DFT results

With r2SCAN shifted to the HSE06 gap, we obtain for K3SmNb2O8 [P-3m1] a refractive index at 589 nm (across c) of 1.78 and a refractive index at 589 nm (along c) of 1.85.
Calculations on BaMg2As2 (0001) on GaAs (110) with r2SCAN+rVV10 with HSE06 band edges yield a valence offset (film less substrate) of -0.50 eV and a conduction offset (film less substrate) of -0.24 eV.
With r2SCAN, we obtain for Ag2Zn2Ga5 [P-1] a nearest neighbours (Zn–Ga) of 2.51 Å, a nearest neighbours (Ga–Ga) of 2.56 Å and a nearest neighbours (Ag–Ga) of 2.61 Å.
With r2SCAN+rVV10, we obtain for KPuSe4 [P4/nbm] a hole mass (in the ab plane) of 5.3 m_e.
Calculations on WC-type vanadium mononitride [P-6m2] with r2SCAN yield a bulk modulus of 358 GPa. In the lab, VN (Fm-3m) shows a bulk modulus of 267.7 GPa (film, from elastic constants measured by line-focus acoustic microscopy).
Calculations on BiCrCl6 [C2] with r2SCAN+rVV10 yield a largest spin moment on one atom of 2.804 μB.
With r2SCAN, we obtain for TaWMn4 [F-43m] a states at the Fermi level of 0.94 per eV per atom.
With r2SCAN, we obtain for Hf6Rh5Zn [Immm] a states at Fermi level with spin-orbit coupling of 0.76 per eV per atom and a cohesive energy with spin-orbit coupling of 6.09 eV/atom.